## a-Si0.5B0.45P0.05O1.8
r2SCAN+rVV10 results
remark: a learned potential made the glass; the cells have voids
longitudinal elastic wave speed: 4.76 km/s
transverse acoustic velocity: 2.78 km/s

## C15b ZrNi5
rVV10 results
sound velocity, longitudinal: 5.95 km/s
transverse elastic wave velocity: 3.19 km/s
TD: 454 K
observed: Debye temperature 485 K (AuBe5 type)

## Cr3Ir in Pm-3n
vdW-DF-cx results
sound velocity, longitudinal: 5.61 km/s
transverse elastic wave velocity: 3.07 km/s
TD: 439 K
observed: Debye temperature 449 K (calorimetric, specific heat)

## GdRh2Si2 in I4/mmm
r²SCAN results
sound velocity, longitudinal: 5.90 km/s
transverse elastic wave velocity: 3.43 km/s
TD: 444 K